Calculations on Y2Si in Cmcm with r2SCAN, harmonic, at constant volume yield a harmonic vibrational heat capacity at 298 K calculated with r2SCAN of 70.5 J/(mol K).

With r2SCAN+rVV10, we obtain for Y5Sb4Te in I4/mmm a formation energy relative to the convex hull of 12 meV/atom, a cohesive energy (E_coh) of 5.01 eV/atom, a density of states at the Fermi level of 0.20 per eV per atom, a band value of the electronic specific heat coefficient of 4.8 mJ/(mol K²), a mass density of 5.98 g/cc and a DFT+SOC formation energy of -1.465 eV/atom.

With r2SCAN, harmonic, we obtain for Na3VO4 in Imma a r2SCAN ratio of the top to the bottom of the first phonon gap (1 if gapless) of 1.09, a vibrational zero-point energy at the r²SCAN level of 63.3 meV/atom and a vib. entropy (298 K, r2SCAN) of 176.0 J/(mol K). When Na3VO4 (cubic) is measured, the standard entropy is 190 J/(mol K) (298 K).

Calculations on Ba6MgAg5 in Cmmm with r2SCAN yield a formation energy relative to the convex hull of 55 meV/atom, a cohesive energy (E_coh) of 2.54 eV/atom, a density of states at the Fermi level of 1.03 per eV per atom, a band value of the electronic specific heat coefficient of 29.0 mJ/(mol K²) and a mass density of 5.46 g/cc.

With r2SCAN with the coupling to phonons, we obtain for RuB2 in R-3m (spin-orbit: if heavy) a Sommerfeld coefficient γ (r2SCAN, SOC-corrected where applicable) of 7.36 mJ/(mol K²). Experiment gives RuB2 (Pmmn) a Sommerfeld coefficient of 1.65 mJ/(mol K²) (from 0.085 to 3 K, from the heat capacity, on a polycrystal).

With PBEsol+DMFT, we obtain for PtRu3Al4 in P4/mmm a Sommerfeld constant of 14.216 mJ/(mol K²).

Calculations on B2PSb in R3m with PET-OMAD-S (machine-learned potential) yield an absolute entropy at 298.15 K of 64.44 J/(mol K).

Calculations on MgFeP2O7 in P-1 with r2SCAN+U yield a vibrational entropy S_vib at T = 50 K of 9 J/(mol K), a vibrational entropy S_vib at T = 100 K of 38 J/(mol K), a vibrational entropy S_vib at T = 200 K of 109 J/(mol K), a vibrational entropy S_vib at T = 298 K of 172 J/(mol K), a vibrational entropy S_vib at T = 600 K of 318 J/(mol K) and a vibrational entropy S_vib at T = 1000 K of 444 J/(mol K).